DFT results

orthorhombic MnSr2O3 in No. 29 / r2SCAN / ρ_calc: 4.89 g cm⁻³ / E_hull (compound itself excluded from the hull): 69 meV/atom / E_coh: 5.15 eV/atom
trigonal GaIn5P5As in No. 156, Ge_P (site 4 of 5), 1 in 20 / optPBE-vdW (remark: doubtful: it includes the strain energy of another functional's geometry) / energy of substitution: 1.26 eV
Ag7NbS6 in P1 / r2SCAN / energy above the convex hull: 36 meV/atom / E_coh: 3.50 eV/atom / ρ_calc: 5.81 g cm⁻³
rhombohedral Zn8Zr3Sc in No. 160 / r2SCAN / ρλ figure of merit along the worst transport axis: 23.3 ×10⁻¹⁶ Ω m² / transport spin polarization P_t: -14 %
tetragonal GaTcTi2 in No. 123 / r2SCAN / interband ε_2 at 3 eV: 30 / interband ε_2 at 5 eV: 12
tetragonal BiGaIn4 in No. 123 / r2SCAN / 5s-projected local density of states at the Fermi level per eV per indium atom: 0.12 / 5p-projected local density of states at the Fermi level per eV per indium atom: 0.29 / 4s-projected local density of states at the Fermi level per eV per gallium atom: 0.075 / 4p-projected local density of states at the Fermi level per eV per gallium atom: 0.34 / 6s-projected local density of states at the Fermi level per eV per bismuth atom: 0.035 / 6p-projected local density of states at the Fermi level per eV per bismuth atom: 0.49
monoclinic YSrBa2S4 in No. 10 / r2SCAN+rVV10 / daylight transmission at 10 nm thickness: 96 % / width of the hyperbolic frequency range: 0.00 eV / mean interband ε″ (800–2500 nm): 0.59
tetragonal BiPd2Hf in No. 123 / r2SCAN / average atomic basin volume of hafnium from Bader analysis: 13.5 Å³ / average atomic basin volume of palladium from Bader analysis: 20.2 Å³ / average atomic basin volume of bismuth from Bader analysis: 24.6 Å³
trigonal ZnBaO2 in No. 152, -0.8% biaxial strain in the (10-10) plane / HSE06 / volume: 16.7 Å³/atom; vs observed: unstrained ZnBaO2 (P3121): volume 16.84 Å³/atom (diffraction)
YCr2C2 in Fddd / r2SCAN / electric field gradient (EFG) V_zz at yttrium nuclei: -7.50 ×10²¹ V/m² / asymmetry parameter of the electric field gradient at Y: 0.23 / electric field gradient (EFG) V_zz at chromium nuclei: 1.94 ×10²¹ V/m² / asymmetry parameter of the electric field gradient at Cr: 0.91 / size of the Cr NMR quadrupolar coupling C_Q: 7.03 MHz / position of the highest-frequency peak in the chromium NQR spectrum: 3.97 MHz
triclinic Au2Pd3V2 in No. 2 / r2SCAN / V 3d electron count per atom (filled states): 3.8 / DOS-weighted average of E − E_F over occupied V 3d states: -1.70 eV / Pd 4d electron count per atom (filled states): 9.3 / DOS-weighted average of E − E_F over occupied Pd 4d states: -3.08 eV / Au 5d electron count per atom (filled states): 9.7 / DOS-weighted average of E − E_F over occupied Au 5d states: -4.63 eV
monoclinic ordered GeSe1.5S0.5 in No. 8, hole carriers / HSE06 with spin–orbit coupling / Seebeck coefficient at 900 K and a carrier concentration of 1e+18 cm⁻³: 766 uV/K / Seebeck coefficient at 900 K and a carrier concentration of 1e+19 cm⁻³: 568 uV/K / Seebeck coefficient at 900 K and a carrier concentration of 1e+20 cm⁻³: 371 uV/K / Seebeck coefficient at 900 K and a carrier concentration of 1e+21 cm⁻³: 181 uV/K
tetragonal AlInCu2Se4 in No. 82, n-type carriers / r2SCAN with spin–orbit coupling (remark: The undoped crystal's own electrons and holes change the coefficient by 10 μV/K or more up to 10¹⁸ per cm³ at 900 K, and the second set's often at heavier doping and lower temperature too. Those values hang on the gap, and on giving electrons and holes the same relaxation time. r2SCAN usually makes a gap too narrow. HSE06 gives these bands a gap of 1.42 eV) / peak thermoelectric power factor per relaxation time at room temperature: 1.2 ×10¹⁰ W/(m K² s) / peak thermoelectric power factor per relaxation time at 600 K: 3.4 ×10¹⁰ W/(m K² s) / peak thermoelectric power factor per relaxation time at 900 K: 6.4 ×10¹⁰ W/(m K² s)
monoclinic SnHfCa2N4(1 1 1) surface in No. 10, terminated by 2 N over Ca2HfSn / r2SCAN / energy separation of unfilled surface states below the conduction-band bottom: 0.15 eV / half the trace of the surface stress tensor (tensile positive): 2.8 N/m
tetragonal Zn2Pd6Ni in No. 136 / r2SCAN / electric field gradient (EFG) V_zz at nickel nuclei: 3.87 ×10²¹ V/m² / asymmetry parameter of the electric field gradient at Ni: 0.64 / size of the Ni NMR quadrupolar coupling C_Q: 15.2 MHz / position of the highest-frequency peak in the nickel NQR spectrum: 8.08 MHz / electric field gradient (EFG) V_zz at zinc nuclei: -0.93 ×10²¹ V/m² / asymmetry parameter of the electric field gradient at Zn: 0.76
trigonal Bi4Cu2Mg2Ba3 in No. 164 / HSE06 / volume: 32.3 Å³/atom
EuAg2SnS4 in I222 / r2SCAN shifted to the HSE06 gap / calculated absorption onset relative to the band gap: 0.58 eV / absorption threshold for vertical transitions at α = 10 μm⁻¹: 1.77 eV / direct absorption coefficient at 589 nm: 0.31 per μm / ideal solar conversion efficiency of a 0.5 micron thick PV cell without phonon-assisted absorption: 20.1 %
Sc2MoAl2Ga in C2/m, +5.4% shear strain between [010] and [100] / HSE06 (remark: without LO-TO splitting) / highest phonon wavenumber at q = 0 (without LO–TO splitting): 434 cm^-1
monoclinic Y4PTeSe2 in No. 10 / r2SCAN+rVV10 / real relative permittivity (n² − k²) at 633 nm: -1.8 / imaginary permittivity ε″ at 633 nm: 4.6
triclinic C10H15ClN4OSZn in No. 2 / r2SCAN+rVV10 / first-neighbor distance r(O–H): 1.01 Å / first-neighbor distance r(C–H): 1.08 Å / first-neighbor distance r(C–N): 1.29 Å / nearest-neighbour spacing d(N–N): 1.33 Å / first-neighbor distance r(C–S): 1.72 Å / first-neighbor distance r(Zn–O): 2.04 Å
monoclinic CsNbP2O8 in No. 12, hole carriers / HSE06 with spin–orbit coupling (remark: The holes are so heavy that they may hop rather than move in bands, which the calculation assumes) / peak thermoelectric power factor per relaxation time at room temperature: 7.8 ×10¹⁰ W/(m K² s) / peak thermoelectric power factor per relaxation time at 600 K: 10 ×10¹⁰ W/(m K² s) / peak thermoelectric power factor per relaxation time at 900 K: 11 ×10¹⁰ W/(m K² s)
LaMgPtGe2 in I-4m2 / r2SCAN / volume: 20.0 Å³/atom
orthorhombic RuNi4La(2 0 1) surface in No. 65 / r2SCAN / E_vac − E_F: 3.69 eV
amorphous Zn30Ga29In22Zr19 oxide / r2SCAN+rVV10 (remark: a learned potential made the glass) / density d: 5.64 g cm⁻³
orthorhombic AuMnSe2 in No. 72 / r2SCAN+rVV10 / volume: 23.2 Å³/atom
Fm-3m HfB12(100) on I41/a AgTcO4(001) / r2SCAN+rVV10 / shortest interatomic distance across the interface: 1.36 Å / interface dipole: -0.842 eV
Tl2AgBrCl3 in Amm2 / r2SCAN+rVV10 / average atomic basin volume of thallium from Bader analysis: 29.9 Å³ / average atomic basin volume of silver from Bader analysis: 21.8 Å³ / average atomic basin volume of bromine from Bader analysis: 35.0 Å³ / average atomic basin volume of chlorine from Bader analysis: 29.6 Å³
orthorhombic TiBi2O5 in No. 62 / r2SCAN shifted to the HSE06 gap with spin–orbit coupling / static index of refraction (electronic only): 2.32 / ion-clamped dielectric constant: 5.37 / real part of the complex refractive index at 589 nm: 2.42 / Δn (long-wavelength limit): 0.077 / double refraction for 589 nm light: 0.100 / Abbe number V_d: 17
CaAuSb in P63mc, (11-24) surface / r2SCAN / surface energy: 0.63 J/m2
cubic CoCl2 in No. 217 / r2SCAN+U+rVV10 / average spin moment per Co atom including induced moments: 3 μ_B
TiSi2-type TiGe2 / r2SCAN / volume: 15.9 Å³/atom; vs observed: volume 15.97 Å³/atom (diffraction)
langasite-type Ba3Zn3TeO14P2 / r2SCAN / maximum Pockels coefficient r_max: 1.24 pm/V / maximum n³r: 6.85 pm/V / maximum n³r/ε with ε along the applied field: 0.63 pm/V